crystal	symmetry	system	method	result	expt.
GdCuO2	P6_3/mmc, #194	external pressure of 1.5 GPa	DFT-PBEsol	unit-cell edge length a 3.571 angstrom; unit cell dimension c 11.23 angstrom; mass density 6.769 g cm⁻³; mean NN distance 1.917 angstrom; shortest Cu–X distance (X in the first shell) 1.790 angstrom; distance from copper to the furthest atom in its first coordination sphere 1.790 angstrom	-
Ti2Au2C	R-3m	-	DFT (r2SCAN)	unit-cell edge length a 3.076 angstrom; unit cell dimension c 26.89 angstrom; mass density 11.34 g cm⁻³; mean NN distance 2.386 angstrom	-
KBa2BiO5	Immm, #71	-	hybrid DFT (HSE06)	unit-cell edge length a 4.271 angstrom; lattice constant b 6.482 angstrom; unit cell dimension c 12.14 angstrom; mass density 5.956 g cm⁻³; mean NN distance 2.329 angstrom; closest atom–atom distance 2.095 angstrom	-
LaAgCdSb2	P3m1, #156	-	hybrid DFT (HSE06)	unit-cell edge length a 4.692 angstrom; unit cell dimension c 7.528 angstrom; mass density 6.972 g cm⁻³; mean NN distance 2.927 angstrom; shortest Cd–X distance (X in the first shell) 2.865 angstrom; distance from cadmium to the furthest atom in its first coordination sphere 2.893 angstrom	-
columbite-type nickel niobate	-	-	vdW-DF3-opt2	unit-cell edge length a 13.980 angstrom; lattice constant b 5.682 angstrom; unit cell dimension c 5.024 angstrom	a = 14.022, b = 5.675, c = 5.015 Å (diffraction, on the paper's own axes)
cubic inverse perovskite Ca3SiO	-	As substitutional on Si, 1 in every 7 substituted	DFT (r2SCAN)	unit-cell edge length a 4.690 angstrom; average nearest-neighbor distance at the 12-coordinate dopant site 3.349 angstrom; per-atom volume change ΔV/V_0 -0.386 %	-
Fe2CoNi3	Cmmm	-	DFT (r2SCAN)	unit-cell edge length a 3.501 angstrom; lattice constant b 10.62 angstrom; unit cell dimension c 3.553 angstrom	-
BaSrCdAs2	Cmc21	-	hybrid DFT (HSE06)	unit-cell edge length a 4.545 angstrom; lattice constant b 17.63 angstrom; unit cell dimension c 7.652 angstrom; mass density 5.278 g cm⁻³; mean NN distance 2.930 angstrom; shortest Sr–X distance (X in the first shell) 3.074 angstrom	-
InAl5As6	P-4m2	-	DFT (r2SCAN)	unit-cell edge length a 4.063 angstrom; unit cell dimension c 17.24 angstrom	-
MgNi2Al	P4/mmm, #123	-	DFT (r2SCAN)	unit-cell edge length a 2.883 angstrom; unit cell dimension c 6.127 angstrom; mass density 5.501 g cm⁻³; mean NN distance 2.504 angstrom; shortest Mg–X distance (X in the first shell) 2.651 angstrom; distance from magnesium to the furthest atom in its first coordination sphere 3.063 angstrom	-
CaMg2S3	Immm	-	DFT (r2SCAN)	unit-cell edge length a 3.779 angstrom; lattice constant b 5.444 angstrom; unit cell dimension c 11.37 angstrom; mass density 2.624 g cm⁻³; mean NN distance 2.616 angstrom; average distance from S to its 6 nearest neighbors 2.693 angstrom	-
NaFeO3	R-3, #148	-	DFT-PBEsol	unit-cell edge length a 4.933 angstrom; unit cell dimension c 15.53 angstrom; mass density 3.862 g cm⁻³; mean NN distance 1.908 angstrom	-
InGaAs2	R3m	-	DFT (r2SCAN)	unit-cell edge length a 4.163 angstrom; unit cell dimension c 40.96 angstrom; mass density 5.419 g cm⁻³; mean NN distance 2.515 angstrom	-
CaPtPb2O6	Cmmm, #65	external pressure of 5 GPa	DFT (r2SCAN)	unit-cell edge length a 7.497 angstrom; lattice constant b 10.59 angstrom; unit cell dimension c 3.432 angstrom; mass density 9.091 g cm⁻³; mean NN distance 2.084 angstrom; shortest Pb–X distance (X in the first shell) 2.146 angstrom	-
CrPd3	I4/mmm, #139	external pressure of 2.5 GPa	DFT (r2SCAN)	unit-cell edge length a 3.902 angstrom; unit cell dimension c 15.38 angstrom; mass density 10.53 g cm⁻³; mean NN distance 2.733 angstrom; shortest Cr–X distance (X in the first shell) 2.733 angstrom; distance from chromium to the furthest atom in its first coordination sphere 2.759 angstrom	-
LaPdCuZn	R3m, #160	-	DFT (r2SCAN)	unit-cell edge length a 4.359 angstrom; unit cell dimension c 14.62 angstrom; mass density 7.752 g cm⁻³; mean NN distance 2.667 angstrom	-